compound  symmetry  case  method  remark  max. atomic spin moment ms [μB]  experiment
Mn2OSe  I-42d  -  DFT-LDA  not the ground state  4.781  -
Cu2NiO3  Pmmn  (010) surface, 4.7 Å film  DFT-LDA  not the ground state; doubtful  0.101  -
Ba2LaRuO6  No. 2  -  TASK  not the ground state  2.187  ordered moment 1.96 μB (powder, for Ru, neutron diffraction)
MnPdO4  No. 14  -  DFT (PBEsol)  -  2.437  -
RbCuInF6  P312  -  MS-B86bl  -  0.779  -
ErPS4  No. 141  -  DFT (PBEsol)  -  2.704  -
Rb3ErV2O8  No. 164  ε_biax = -1.2% in the (11-20) plane  r2SCAN meta-GGA  not the ground state  2.927  -
Cs2MoF6  No. 164  -  vdW-DF2  -  1.643  -
CuZnP2O7  No. 5  -  BEEF-vdW  -  0.654  -
SrMn2Sb2  No. 164  -  HSE06 hybrid DFT  not the ground state; doubtful: it relaxed to a cell whose proportions differ from the given one's by over 8%  4.694  -
ErSeBr  No. 59  -  PBE0-1/3  not the ground state  3.005  -
Mg2CuF8  No. 12  -  mTASK  -  0.595  -